Simulation summary

With r²SCAN+rVV10, we obtain for HgGe₂Sb₂ (space group R3̄m) a volume of 25.0 Å³/atom.

With MACE-MPA-0 (machine-learned potential), we obtain for Cd₅HgS₃Te₃ (space group Cm) (remark: without LO-TO splitting) a top optical phonon of 247 cm-1.

Calculations on Ca₃Rh(CN)₃ (space group P6₃/m) with r2SCAN yield a bulk over shear modulus of 2.81, a longitudinal sound speed of 5.78 km/s, a transverse sound speed of 2.84 km/s, a mean sound speed of 3.19 km/s, a Debye temperature of 376 K and a minimum lattice thermal conductivity of 1.0 W/(m K).

Calculations on NiIrAu (space group P4/nmm) with r2SCAN yield a net moment of 0.00 μB/atom.

In experiments on NiSi2 (Fm-3m), the plasma energy is 4.6 eV (Drude fit to optical constants). With r2SCAN, we obtain for NiSi₂ (nickel disilicide) (space group Fm3̄m) a plasma frequency of 5.46 eV, a rms Fermi velocity of 7.34 ×10⁵ m/s and a resistivity times mean free path of 13.6 ×10⁻¹⁶ Ω m².

With r2SCAN, we obtain for Ba₂AlSbO₆(100) (space group Fm3̄m) (Ba₂O₂ termination above AlSbO₄, from the bulk band edges) a surface ionization energy of 3.42 eV.

With Stillinger-Weber (force field), we obtain for CdHg₃Te₄ (space group R3m) (at 1 GPa) a lowest optical phonon at the zone centre (negative if imaginary) of 27.26 cm⁻¹.

With r2SCAN, we obtain for In₅Ga₂Sn (space group P1̄) a states at the Fermi level of 0.41 per eV per atom.

With r²SCAN with HSE06 band edges, we obtain for the point defect F_S in HgZnS₂ (space group Pmn2₁) (site 2a at 0 0.11 0.61, in the growth that favours it most) a formation energy with Fermi level in mid gap of 0.49 eV.

Calculations on MgCdZn3S5 (space group R3m) with SG4 yield an energy of formation of -0.80 eV/atom.

With PBEsol, we obtain for CsKBiF₆ (space group P3m1) a volume of 18.6 Å³/atom.

With r2SCAN, we obtain for Li4PtCdPb2 (space group P-4m2) a states at Fermi level with spin-orbit coupling of 0.28 per eV per atom.

Experimentally, CaSrSi (Pnma) has a volume of 30.63 Å³/atom (diffraction). Calculations on CaSrSi (space group F4̄3m) with HSE12s yield a volume of 34.0 Å³/atom.

Calculations on ScGaAl₂N₄ (space group Cmmm) (+0.75% uniaxial strain along [100]) with r2SCAN (remark: without LO-TO splitting) yield a top optical phonon of 758 cm-1.

With HSE06, we obtain for B2PAs (space group I-42d) (+1.6% uniaxial strain along [001], other dimensions held) a mean distance to the nearest neighbour of 1.997 Å, a shortest distance from P to its first shell of neighbours of 1.972 Å and a longest distance from P to its first shell of neighbours of 1.972 Å.

In the lab, AlAs (zincblende, F-43m) shows a density of 3.7 g/cm³ (298 K). With r2SCAN, we obtain for rock-salt aluminium arsenide (space group Fm3̄m) a density of 4.653 g/cm³, a mean distance to the nearest neighbour of 2.630 Å, a lattice constant a of 5.259 Å and a shortest distance from Al to another atom of 2.630 Å.

With r2SCAN, we obtain for Ti₄Co₄SnSb₃H (space group Cm) a volume of 15.7 Å³/atom.

With r2SCAN, we obtain for Pd₄GeSe₈ (space group R3̄m) a mean interband ε2 from 800 to 2500 nm of 23.

With r2SCAN, we obtain for TaCo3 (space group P63/mmc) an energy above competing phases of 25 meV/atom and a states at Fermi level of 0.60 per eV per atom.

Calculations on CuMg₁₄CoO₁₆ (space group Pmmm) with r²SCAN+U yield an electron mass (along c) of 1.3 m_e and an electron mass (along a) of 1.8 m_e.

Calculations on SrBiO₃ (space group C2/c) with r²SCAN with HSE06 band edges yield a p type limit above valence band of 0.46 eV and a n type limit below conduction band of 0.54 eV.

Calculations on MgZnSe₂ (space group P4̄m2) with r²SCAN+rVV10 yield a thermal expansion at 300 K (a) of 7.1 ppm/K, a thermal expansion at 300 K (b) of 7.1 ppm/K and a thermal expansion at 300 K (c) of 4.4 ppm/K.

Calculations on YP₇ (space group P2₁/c) with r2SCAN yield a shear modulus of 43.1 GPa, a Young's modulus of 105 GPa, a Poisson ratio of 0.22, a density of 3.30 g/cm³, a hydrostatic bulk modulus of 63.0 GPa and a universal anisotropy index of 0.24.

With HSE06+D3, we obtain for Zr₃SeS₅ (space group R3) (-0.5% biaxial strain in the (0001) plane) a lattice constant a of 6.337 Å, a lattice constant c of 18.25 Å, a density of 4.024 g/cm³, a mean distance to the nearest neighbour of 2.564 Å, a shortest distance from S to its first shell of neighbours of 2.549 Å and a longest distance from S to its first shell of neighbours of 2.553 Å.

Calculations on the point defect In_Cd in Cd₈Te₇Se (space group F4̄3m) (site 16e at 0.13 0.13 0.13) with HSE06 yield a transition level above valence band (+1/0) of 1.39 eV and a transition level below conduction band (+1/0) of 0.01 eV.

Calculations on Zr₅Pt₃ (space group P6₃/mcm) with r2SCAN yield a mean phonon frequency (Zr) of 139 cm-1 and a mean phonon frequency (Pt) of 83 cm-1.

Calculations on a neutral Hf vacancy (site 4 of 4) in VHf4TaC6 (space group P1) (36-atom cell, from the pure elements) with mBEEF (remark: doubtful: it includes the strain energy of another functional's geometry) yield a defect formation energy of 7.71 eV.

With r2SCAN, we obtain for Dy4NiGa12 (space group Im-3m) a highest phonon energy of 26 meV.

With HSE06, we obtain for TaVO₅(101) (space group Pnma) (half a plane of O termination above Ta, from the bulk band edges) a surface ionization energy of 9.98 eV.

Calculations on LiTlIrF₆ (space group C2/c) with HSE06 yield a theoretical least direct gap of 2.07 eV.

With r2SCAN, we obtain for TiTaMn₂ (space group Fm3̄m) an absorption of a small sphere in water (400 to 700 nm) of 7.1 μm²/μm³ and an absorption of a small sphere in water (700 to 1350 nm) of 5.6 μm²/μm³.

With r2SCAN, we obtain for BaRhAsO₆ (space group P312) a bulk over shear modulus of 2.47, a longitudinal sound speed of 5.58 km/s, a transverse sound speed of 2.86 km/s, a mean sound speed of 3.20 km/s, a Debye temperature of 393 K and a minimum lattice thermal conductivity of 1.1 W/(m K).